Computed values

DFT-r2SCAN predicts that BaH2SiP4O14 [P-1] has an electron density of states mass of 0.55 m_e, an effective density of conduction states at 300 K of 1e+19 per cm³, a distance to the next conduction band of 1.37 eV, a hole mass of 7.9 m_e, a hole density of states mass of 12 m_e and an effective density of valence states at 300 K of 1e+21 per cm³. DFT-HSE06 gives BaSb2B2O7 [R32] a calculated band gap of 3.59 eV. DFT-r2SCAN predicts that a (100) slab of Tc4WTaZr4C5 [Pmmn] has a work function of 4.11 eV. r²SCAN+rVV10 gives MgAgFrS2 [Cmme] a formation energy of -1.18 eV/atom. DFT-r2SCAN predicts that Gd2Ba3O5Br2 [I4/mmm] has an electrons per atom (filled shells, Ba 5p) of 5.9, a band centre from the valence band top (filled shells, Ba 5p) of -11.64 eV, an electrons per atom (filled shells, Gd 5d) of 1.4, a band centre from the valence band top (filled shells, Gd 5d) of -2.10 eV, an electrons per atom (filled shells, Gd 4f) of 7.1 and a band centre from the valence band top (filled shells, Gd 4f) of -1.81 eV. PET-OMat-S (machine-learned potential) gives WNiB [Cmcm] a formation energy of -0.30 eV/atom. DFT-r2SCAN predicts that Zr6ON2 [Pnnm] has a resistivity rise at 300 K of 0.40 % per K, a resistivity at 77 K of 16 μΩ cm, a resistivity of 8nm wire along best of three axes at 300 K of 140 μΩ cm, a current weighted mean free path at 300 K of 1.8 nm, a Drude lifetime at 300 K of 6.8 fs and an electronic thermal conductivity by Wiedemann Franz at 300 K of 5.2 W/(m K). DFT-r2SCAN gives ordered Sn0.75Ge0.25O2 [Immm] (at T = 300 K) a cubic forces at classical thermal displacements percent of harmonic of 13, a four phonon percent of heat carrying phonons scattering of 3 and a tunnelling percent of conductivity of 1. DFT-r2SCAN gives IrNi2Ta [Amm2] a calculated band gap of 0.00 eV. DFT-r2SCAN gives W9C4 [R32] a formation energy of 0.01 eV/atom. r²SCAN+rVV10 gives C12H13N3O3 [P-1] a bulk over shear modulus of 3.00, a longitudinal sound speed of 3.95 km/s, a transverse sound speed of 1.90 km/s, a mean sound speed of 2.13 km/s, a Debye temperature of 308 K and a minimum lattice thermal conductivity of 1.0 W/(m K). r²SCAN+rVV10 with HSE06 band edges predicts that Br on Te's site in Ba2Ge2Te5 [Pna21] (site 4a at 0.08 0.7 0.55) has a transition level above valence band (+1/0) of 1.09 eV, a transition level below conduction band (+1/0) of 0.26 eV, a transition level above valence band (0/-1) of 1.13 eV and a transition level below conduction band (0/-1) of 0.22 eV. DFT-r2SCAN predicts that Al4Mg8Ca [I4/mmm] has a resistivity at 300 K of a square wire 8 nm wide in r2SCAN, with any correction for spin-orbit coupling of 17.8 μΩ cm, a Drude lifetime of the electrons at 300 K in r2SCAN, with any correction for spin-orbit coupling of 13.1 fs, a phonon-limited resistivity at 77 K by Ziman's formula in r2SCAN, with any correction for spin-orbit coupling of 1.87 μΩ cm, a plasma energy in r2SCAN, with any correction for spin-orbit coupling of 5.11 eV, a rise of the phonon-limited resistivity with temperature at 300 K in r2SCAN, with any correction for spin-orbit coupling of 0.376 % per K and a ratio of the highest to the lowest resistivity by direction in r2SCAN, with any correction for spin-orbit coupling of 1.96. r²SCAN+rVV10 with HSE06 band edges predicts that Rb vacancy in Rb2Hg3S4 [Ibam] (remark: further charges may be stable) has a transition level above valence band (0/-1) of 0.46 eV and a transition level below conduction band (0/-1) of 2.27 eV. r²SCAN+rVV10 and r²SCAN gives Ag2BaSiSe2S2 [C2] (remark: signs depend on the cell's orientation) a piezoelectric strain coefficient (d34) of -0.4 pC/N and a piezoelectric strain coefficient (d36) of -2.4 pC/N. strained cells' levels (r²SCAN, without spin-orbit coupling) gives monoclinic Cu2GeS3 [Cc] an electrons' deformation potential of 6.3 eV. DFT-HSE06 gives Cu2BaGeS4 [P3_121] (3 GPa) a calculated band gap of 2.50 eV. As measured, Cu2BaGeS4 (P3121) at ambient pressure has a band gap of 2.49 eV (UV-vis diffuse reflectance). PBEsol+DMFT predicts that Tl2Pd [I4/mcm] has a largest lasting moment of a d shell in the paramagnet of 0.016 μB, a largest instantaneous moment of a d shell of 0.672 μB and a mass enhancement of the quasiparticles of 1.008. DFT-r2SCAN gives Mo2BaK2O8 [R-3m] a field gradient Vzz (K) of -2.55 ×10²¹ V/m², a field gradient's asymmetry (K) of 0.00, a quadrupole coupling size (K) of 3.72 MHz, a highest NQR line (K) of 1.86 MHz, a field gradient Vzz (Ba) of -21.4 ×10²¹ V/m² and a field gradient's asymmetry (Ba) of 0.00. DFT-HSE06 predicts that barium iodate [C2/c] has a volume of 19.1 Å³/atom. RPBE predicts that NiCr2O4 [Fd-3m] has a spin moment of Ni of 1.32 μB and a spin moment of Cr of 2.35 μB. Experiment gives NiCr2O4 (Fddd) an ordered moment of 1.83 μB (for Ni, 2 K, neutron powder diffraction) and an ordered moment of 1.49 μB (for Cr, 2 K, neutron powder diffraction). DFT-HSE06 predicts that argentous fluoride [P2_1/m] has a calculated band gap of 1.24 eV. In the lab, AgF (phase not stated) shows a band gap of 2.8 eV (single crystal, indirect). DFT-r2SCAN predicts that Ga2RuY [Pnma] has a mean Bader charge (Y) of 1.64 e, a mean Bader charge (Ru) of -1.25 e and a mean Bader charge (Ga) of -0.20 e. DFT-r2SCAN predicts that Zr3HfMg3 [P6_3/m] has a formation energy of 0.03 eV/atom.